Calculated properties

AgBSe₂ (#122) by PET-OMat-S (machine-learned potential) -> formation energy -0.06 eV per atom
X2-Y₂SiO₅ by HSE06+D3 -> formation energy -3.60 eV per atom; vs measured: formation enthalpy -2868 kJ/mol (high-temperature drop solution calorimetry)
Mg₂GaSn (#123) by r2SCAN meta-GGA -> formation energy -0.10 eV per atom
Ac(OH)Br2 (P21/m) by r²SCAN+rVV10 -> formation energy -2.29 eV per atom
PtCu₃ (#25) by r2SCAN meta-GGA -> formation energy -0.11 eV per atom; vs measured: PtCu3 (Pm-3m): formation enthalpy -43.19 kJ/mol (powder, direct synthesis calorimetry)
Mg₂N (#166) by RPA@r²SCAN -> formation energy -0.60 eV per atom
BaLa₈Co₄ (#87) by r2SCAN meta-GGA -> formation energy 0.03 eV per atom
ScZrRh₂ (#225) by r2SCAN meta-GGA -> formation energy -0.95 eV per atom
Pt₂Si₂.₂₅Sn₀.₇₅ (#194), random-alloy phase by r2SCAN meta-GGA (remark: The cell didn't keep the structure that is given, since its atoms lie 0.34 Å (rms) from their sites, so its values are those of a distorted form) -> formation energy -0.48 eV per atom
Sr₆YMn₀.₇₅Sc₀.₂₅(BO₃)₆ (#2), random-alloy phase by r²SCAN+U -> formation energy -3.16 eV per atom
Cs₅Ni₂Fe₃O₁₀ (#9) by r²SCAN+U -> formation energy -1.41 eV per atom
FeIr₄Al₃ (#123) by r2SCAN meta-GGA -> formation energy -0.83 eV per atom
CaAuZnAl₂ (#44) by r2SCAN meta-GGA -> formation energy -0.48 eV per atom
LaPd4In2Ga (R-3m) by r2SCAN meta-GGA -> formation energy -0.69 eV per atom
AgPt₂Se₂S₂ (#10) by r²SCAN+rVV10 -> formation energy -0.38 eV per atom
Ti₃V₃C₄Si₂ (#156) by r2SCAN meta-GGA -> formation energy -0.78 eV per atom
K₂Au₂ZrTe₄ (#5) by PET-MAD-S 1.6 (machine-learned potential) -> formation energy -0.79 eV per atom
CdVO₃ (#63) by r²SCAN+U -> formation energy -2.04 eV per atom
Tl₂LaInCl₆ (#14) by r²SCAN+rVV10 -> formation energy -1.78 eV per atom
RbO₂F₂ (#12) by PBEsol+D3(BJ) (remark: doubtful: it includes the strain energy of another functional's geometry) -> formation energy -1.12 eV per atom
ordered BaIn₀.₅Ga₀.₅ (#123) by r2SCAN meta-GGA -> formation energy -0.44 eV per atom
LaCN₂Br (#11) by PET-OMAD-S (machine-learned potential) -> formation energy -0.98 eV per atom
C54 NbSi₂ (#70) by r2SCAN meta-GGA -> formation energy -0.51 eV per atom; vs measured: NbSi2 (hexagonal, P6222): formation enthalpy -138.1 kJ/mol, or -0.4771 eV/atom (298 K)
TaZrMn4 (F-43m) by AM05 -> formation energy -0.22 eV per atom
K₂ZrCl₃F₃ (#147) by r2SCAN meta-GGA -> formation energy -2.96 eV per atom
ordered TaPtGe₀.₅Si₀.₅ (#26) by DFT (PBEsol) -> formation energy -0.63 eV per atom
Sr2NiPd3Sb4 (P-4m2) by r2SCAN meta-GGA -> formation energy -0.74 eV per atom
CeIr2 (Fd-3m) by BEEF-vdW -> formation energy -0.78 eV per atom
K₂TlAlF₆ (#148) by r2SCAN meta-GGA -> formation energy -3.18 eV per atom
ordered Cd₀.₂₅Mg₀.₃₇₅Hg₀.₁₂₅Zn₀.₂₅S (#5) by DFT (PBEsol) -> formation energy -0.90 eV per atom
NbCr₃Ga₂C₂ (#156) by r2SCAN meta-GGA -> formation energy -0.21 eV per atom
Rb3Sr2NpS6 (C2/m) by r²SCAN+rVV10 -> formation energy -1.87 eV per atom